Simulation summary

r²SCAN+rVV10 predicts that BiBa2NaO (P4/mmm, tetragonal) has a mass density of 6.01 g/cc, a decomposition energy ΔE_d (compound minus competing phases) of 13 meV/atom and an E_coh of 3.90 eV atom⁻¹. GGA-PBE predicts that Cu2BiBS4 (Ama2, orthorhombic) has a ΔE_f of -0.27 eV atom⁻¹. r²SCAN predicts that CuAu4 (I4/m) has an average volume per atom of 16.5 A^3/atom. r²SCAN predicts that HfZrBSi (P4/mmm) (on the lattice of HfZrCSi) has an e-ph resistivity at 300 K (I ∥ ab) of 9.669 μΩ·cm, a 300 K lattice-scattering resistivity along c of 10.33 μΩ·cm, an electron-phonon interaction constant lambda of 0.338 and an electron mean free path at 300 K of 12.86 nm. GGA-PBE predicts that wurtzite ZnS ((0001) plane strained biaxially by -2%) has an ε(0) of 8.9. In experiments on unstrained ZnS (F-43m), the static permittivity is 8.9 (300 K, oscillator fit to infrared reflectivity). r²SCAN+rVV10 gives CdK4P2 (R-3m, rhombohedral) (element: K) a vdW-corrected r2SCAN ω_min over optical modes at Γ and cell-doubling modes of 29 1/cm. the RPA on formation and cohesion (on PBEsol's orbitals) predicts that ferruccite (NaBF4) (Cmcm) has a cohesive energy E_coh from ACFDT-RPA of 4.57 eV atom⁻¹ and a formation energy E_f at the RPA level of -3.08 eV atom⁻¹. Experimentally, it has a formation enthalpy of -1774 kJ/mol, or -3.064 eV/atom (single crystal, 298 K). DFT-LDA predicts that Al4SbAs3 (P-43m, cubic) has an electron band mass of 0.17 m_0. GGA-PBEsol predicts that NiSi3P4 (I-42m) (+1% biaxial strain in the (001) plane) has a ΔE vs. the undeformed cell of 1.792 meV/atom and an avg. in-plane stress (+ = tension) of 1.677 GPa. GGA-PBEsol gives delta-TiH2 (Fm-3m) an electronic density of states near the Fermi level (within about 0.2 eV) of 0.566 states/eV per atom and a Fermi velocity averaged over the Fermi surface of 1.933 10⁵ m/s. r²SCAN+D4 gives CuC4N3 (P-1, triclinic) a mass density of 2.32 g/cc. r²SCAN+U predicts that MoAlNa2F6 (I4/mmm, tetragonal) has a mass density of 3.03 g/cc and a decomposition energy ΔE_d (compound minus competing phases) of 435 meV/atom.